* Rh2LuGe2 (space group I4/mmm, no. 139), element: Lu: r2SCAN, harmonic ratio of upper to lower edge energy of the lowest-energy phonon gap with the r2SCAN meta-GGA (taken as 1 if gapless) 1.1, zero-point energy (r2SCAN) 30.4 meV/atom, r2SCAN vibrational entropy at 298 K 175.0 J/(mol K), average vibrational frequency of Lu (r2SCAN) 75 1/cm, Lu-sublattice mean force constant at the r2SCAN level 62 N/m, RMS displacement of Lu along one axis at 0 K (r2SCAN) 0.0367 angstrom
* double perovskite OsBa2LiO6: r2SCAN, harmonic ratio of upper to lower edge energy of the lowest-energy phonon gap with the r2SCAN meta-GGA (taken as 1 if gapless) 1.06, zero-point energy (r2SCAN) 55.7 meV/atom, r2SCAN vibrational entropy at 298 K 243 J/(mol K), CV(298 K) from r2SCAN harmonic phonons 203 J/(mol K)
* ordered Na0.5Li1.5SO4 (space group P-3, no. 147): r2SCAN, harmonic ratio of upper to lower edge energy of the lowest-energy phonon gap with the r2SCAN meta-GGA (taken as 1 if gapless) 1.18, zero-point energy (r2SCAN) 88.0 meV/atom, r2SCAN vibrational entropy at 298 K 129.5 J/(mol K)
* AlO3H3 (space group R3c, no. 161): r2SCAN+D4, harmonic ratio of upper to lower edge energy of the lowest-energy phonon gap with the r2SCAN meta-GGA (taken as 1 if gapless) 1.17, zero-point energy (r2SCAN) 186.4 meV/atom, r2SCAN vibrational entropy at 298 K 66.5 J/(mol K), CV(298 K) from r2SCAN harmonic phonons 86.8 J/(mol K) [experimental value: Al2O3(H2O)3 (P21/c): standard entropy = 140.21 J/(mol K) (298 K); Al2O3(H2O)3 (α, P21/c): heat capacity = 186.3 J/(mol K) (298 K)]
* LiBF4 (space group I41/amd, no. 141): r2SCAN, harmonic ratio of upper to lower edge energy of the lowest-energy phonon gap with the r2SCAN meta-GGA (taken as 1 if gapless) 1.18, zero-point energy (r2SCAN) 78.9 meV/atom, r2SCAN vibrational entropy at 298 K 126.6 J/(mol K)
* BaNb2O11P2 (space group R32, no. 155): r2SCAN, harmonic ratio of upper to lower edge energy of the lowest-energy phonon gap with the r2SCAN meta-GGA (taken as 1 if gapless) 1.03, zero-point energy (r2SCAN) 82.4 meV/atom, r2SCAN vibrational entropy at 298 K 304 J/(mol K)
* chalcopyrite SnZnAs2 (space group I-42d, no. 122), element: Sn: r2SCAN+rVV10, harmonic ratio of upper to lower edge energy of the lowest-energy phonon gap with the r2SCAN meta-GGA (taken as 1 if gapless) 1, zero-point energy (r2SCAN) 29.6 meV/atom, r2SCAN vibrational entropy at 298 K 143.2 J/(mol K), average vibrational frequency of Sn (r2SCAN) 137 1/cm, Sn-sublattice mean force constant at the r2SCAN level 170 N/m, RMS displacement of Sn along one axis at 0 K (r2SCAN) 0.0384 angstrom [experimental value: standard entropy = 163.7 J/(mol K)]
* InSeI (space group R3m): r2SCAN+rVV10, harmonic ratio of upper to lower edge energy of the lowest-energy phonon gap with the r2SCAN meta-GGA (taken as 1 if gapless) 1.43, zero-point energy (r2SCAN) 20.8 meV/atom, r2SCAN vibrational entropy at 298 K 140.4 J/(mol K), CV(298 K) from r2SCAN harmonic phonons 72.3 J/(mol K)
* Re4LaGe2 (space group Cmmm, no. 65), element: Ge: r2SCAN, harmonic ratio of upper to lower edge energy of the lowest-energy phonon gap with the r2SCAN meta-GGA (taken as 1 if gapless) 1, zero-point energy (r2SCAN) 29.7 meV/atom, r2SCAN vibrational entropy at 298 K 236.6 J/(mol K), average vibrational frequency of Ge (r2SCAN) 192 1/cm, Ge-sublattice mean force constant at the r2SCAN level 166 N/m, RMS displacement of Ge along one axis at 0 K (r2SCAN) 0.0363 angstrom
* OsMnGdH6 (space group F-43m, no. 216), element: H: r2SCAN, harmonic ratio of upper to lower edge energy of the lowest-energy phonon gap with the r2SCAN meta-GGA (taken as 1 if gapless) 1.12, zero-point energy (r2SCAN) 132.8 meV/atom, r2SCAN vibrational entropy at 298 K 172.8 J/(mol K), average vibrational frequency of H (r2SCAN) 1020 1/cm, H-sublattice mean force constant at the r2SCAN level 81 N/m, RMS displacement of H along one axis at 0 K (r2SCAN) 0.1635 angstrom
* K4CdP2 (space group R-3m), element: K: r2SCAN+rVV10, harmonic ratio of upper to lower edge energy of the lowest-energy phonon gap with the r2SCAN meta-GGA (taken as 1 if gapless) 1.05, zero-point energy (r2SCAN) 23.5 meV/atom, r2SCAN vibrational entropy at 298 K 292.6 J/(mol K), average vibrational frequency of K (r2SCAN) 102 1/cm, K-sublattice mean force constant at the r2SCAN level 27 N/m, RMS displacement of K along one axis at 0 K (r2SCAN) 0.0704 angstrom
* AlSbO4 (space group P2/c, no. 13): r2SCAN, harmonic ratio of upper to lower edge energy of the lowest-energy phonon gap with the r2SCAN meta-GGA (taken as 1 if gapless) 1, zero-point energy (r2SCAN) 84.6 meV/atom, r2SCAN vibrational entropy at 298 K 78.6 J/(mol K)
* AuSc2 (space group Pnma, no. 62), element: Au: r2SCAN, harmonic ratio of upper to lower edge energy of the lowest-energy phonon gap with the r2SCAN meta-GGA (taken as 1 if gapless) 1.24, zero-point energy (r2SCAN) 28.5 meV/atom, r2SCAN vibrational entropy at 298 K 108.9 J/(mol K), average vibrational frequency of Au (r2SCAN) 83 1/cm, Au-sublattice mean force constant at the r2SCAN level 96 N/m, RMS displacement of Au along one axis at 0 K (r2SCAN) 0.0344 angstrom
* MgHoO3 (space group Pnma, no. 62), element: O: r2SCAN, harmonic ratio of upper to lower edge energy of the lowest-energy phonon gap with the r2SCAN meta-GGA (taken as 1 if gapless) 1, zero-point energy (r2SCAN) 58.4 meV/atom, r2SCAN vibrational entropy at 298 K 104.5 J/(mol K), average O-projected phonon frequency (r2SCAN) 373 1/cm, O-sublattice mean force constant at the r2SCAN level 143 N/m, RMS displacement of O along one axis at 0 K (r2SCAN) 0.0572 angstrom
* ScCa2AsO6 (space group R-3, no. 148): r2SCAN, harmonic ratio of upper to lower edge energy of the lowest-energy phonon gap with the r2SCAN meta-GGA (taken as 1 if gapless) 1.03, zero-point energy (r2SCAN) 67.6 meV/atom, r2SCAN vibrational entropy at 298 K 187 J/(mol K)
* NbHfTe (space group P4/nmm, no. 129), at: X: r2SCAN+D4, harmonic ratio of upper to lower edge energy of the lowest-energy phonon gap with the r2SCAN meta-GGA (taken as 1 if gapless) 1, zero-point energy (r2SCAN) 24.2 meV/atom, r2SCAN vibrational entropy at 298 K 116.4 J/(mol K), CV(298 K) from r2SCAN harmonic phonons 72.3 J/(mol K), DFT-r2SCAN lowest phonon wavenumber at the X point of the Brillouin zone (< 0 if imaginary) 76 1/cm
* BaCs2Te2 (space group P-3m1, no. 164), element: Ba: r2SCAN+rVV10, harmonic ratio of upper to lower edge energy of the lowest-energy phonon gap with the r2SCAN meta-GGA (taken as 1 if gapless) 1, zero-point energy (r2SCAN) 12.4 meV/atom, r2SCAN vibrational entropy at 298 K 277.5 J/(mol K), CV(298 K) from r2SCAN harmonic phonons 123.5 J/(mol K), average vibrational frequency of Ba (r2SCAN) 67 1/cm, RMS displacement of Ba along one axis at 298 K (r2SCAN+rVV10) 0.143 angstrom
* CdBa2Li (space group Fm-3m, no. 225): r2SCAN, harmonic ratio of upper to lower edge energy of the lowest-energy phonon gap with the r2SCAN meta-GGA (taken as 1 if gapless) 2.69, zero-point energy (r2SCAN) 16.9 meV/atom, r2SCAN vibrational entropy at 298 K 206.8 J/(mol K), CV(298 K) from r2SCAN harmonic phonons 97.2 J/(mol K)
* PtAc2BaO5 (space group P4/mbm, no. 127), element: Ba: r2SCAN, harmonic ratio of upper to lower edge energy of the lowest-energy phonon gap with the r2SCAN meta-GGA (taken as 1 if gapless) 1.29, zero-point energy (r2SCAN) 45.1 meV/atom, r2SCAN vibrational entropy at 298 K 273.6 J/(mol K), average vibrational frequency of Ba (r2SCAN) 68 1/cm, Ba-sublattice mean force constant at the r2SCAN level 50 N/m, RMS displacement of Ba along one axis at 0 K (r2SCAN) 0.0461 angstrom
* Na2Ni3S4 (space group Fmmm), element: Na: r2SCAN, harmonic ratio of upper to lower edge energy of the lowest-energy phonon gap with the r2SCAN meta-GGA (taken as 1 if gapless) 1.03, zero-point energy (r2SCAN) 38.3 meV/atom, r2SCAN vibrational entropy at 298 K 283.5 J/(mol K), average vibrational frequency of Na (r2SCAN) 97 1/cm, Na-sublattice mean force constant at the r2SCAN level 14 N/m
* BaCs3HTe2 (space group I4mm, no. 107), element: Ba: r2SCAN, harmonic ratio of upper to lower edge energy of the lowest-energy phonon gap with the r2SCAN meta-GGA (taken as 1 if gapless) 5.42, zero-point energy (r2SCAN) 28.3 meV/atom, r2SCAN vibrational entropy at 298 K 358.4 J/(mol K), CV(298 K) from r2SCAN harmonic phonons 158.9 J/(mol K), average vibrational frequency of Ba (r2SCAN) 52 1/cm
* ZnMg2F6 (space group P321, no. 150): r2SCAN, harmonic ratio of upper to lower edge energy of the lowest-energy phonon gap with the r2SCAN meta-GGA (taken as 1 if gapless) 1, zero-point energy (r2SCAN) 56.1 meV/atom, r2SCAN vibrational entropy at 298 K 183.6 J/(mol K)
* LaNiO3 (space group R-3c): r2SCAN, harmonic ratio of upper to lower edge energy of the lowest-energy phonon gap with the r2SCAN meta-GGA (taken as 1 if gapless) 1, zero-point energy (r2SCAN) 55.6 meV/atom, r2SCAN vibrational entropy at 298 K 109.0 J/(mol K)
* BeGeF6 (space group R-3, no. 148): r2SCAN, harmonic ratio of upper to lower edge energy of the lowest-energy phonon gap with the r2SCAN meta-GGA (taken as 1 if gapless) 1, zero-point energy (r2SCAN) 66.9 meV/atom, r2SCAN vibrational entropy at 298 K 141.6 J/(mol K)
* AlReW (space group P4/nmm, no. 129): r2SCAN, harmonic ratio of upper to lower edge energy of the lowest-energy phonon gap with the r2SCAN meta-GGA (taken as 1 if gapless) 1.07, zero-point energy (r2SCAN) 40.0 meV/atom, r2SCAN vibrational entropy at 298 K 82.8 J/(mol K)
* goethite (FeO(OH)) (space group Pnma): harmonic phonons (r2SCAN, with PBEsol+U's Born charges) ratio of upper to lower edge energy of the lowest-energy phonon gap with the r2SCAN meta-GGA (taken as 1 if gapless) 1.16, zero-point energy (r2SCAN) 128.9 meV/atom, r2SCAN vibrational entropy at 298 K 55.2 J/(mol K), CV(298 K) from r2SCAN harmonic phonons 63.2 J/(mol K) [experimental value: standard entropy = 60.38 J/(mol K) (goethite, 298.15 K), heat capacity = 73.88 J/(mol K) (powder, 296 K, Debye-Einstein fit to the calorimetric data of Majzlan et al.)]
* AlLiS2 (space group Pna21, no. 33): r2SCAN, harmonic ratio of upper to lower edge energy of the lowest-energy phonon gap with the r2SCAN meta-GGA (taken as 1 if gapless) 1.18, zero-point energy (r2SCAN) 53.9 meV/atom, r2SCAN vibrational entropy at 298 K 89.2 J/(mol K)
* KI2O5F (space group Pc, no. 7): r2SCAN+rVV10, harmonic ratio of upper to lower edge energy of the lowest-energy phonon gap with the r2SCAN meta-GGA (taken as 1 if gapless) 1.05, zero-point energy (r2SCAN) 56.0 meV/atom, r2SCAN vibrational entropy at 298 K 248.4 J/(mol K)
* AuCs6SbTe (space group Imm2, no. 44): r2SCAN+rVV10, harmonic ratio of upper to lower edge energy of the lowest-energy phonon gap with the r2SCAN meta-GGA (taken as 1 if gapless) 1.11, zero-point energy (r2SCAN) 9.5 meV/atom, r2SCAN vibrational entropy at 298 K 561.6 J/(mol K)
* Sc2InH2 (space group I4/mmm), element: In: r2SCAN, harmonic ratio of upper to lower edge energy of the lowest-energy phonon gap with the r2SCAN meta-GGA (taken as 1 if gapless) 1.11, zero-point energy (r2SCAN) 100.6 meV/atom, r2SCAN vibrational entropy at 298 K 102.0 J/(mol K), average vibrational frequency of In (r2SCAN) 107 1/cm, In-sublattice mean force constant at the r2SCAN level 91 N/m, RMS displacement of In along one axis at 0 K (r2SCAN) 0.04 angstrom
* Al3Pt2 (space group P-3m1, no. 164): r2SCAN, harmonic ratio of upper to lower edge energy of the lowest-energy phonon gap with the r2SCAN meta-GGA (taken as 1 if gapless) 1.06, zero-point energy (r2SCAN) 39.4 meV/atom, r2SCAN vibrational entropy at 298 K 145.0 J/(mol K)
* PtMg (space group P4/mmm, no. 123): r2SCAN, harmonic ratio of upper to lower edge energy of the lowest-energy phonon gap with the r2SCAN meta-GGA (taken as 1 if gapless) 1.78, zero-point energy (r2SCAN) 35.0 meV/atom, r2SCAN vibrational entropy at 298 K 65.4 J/(mol K)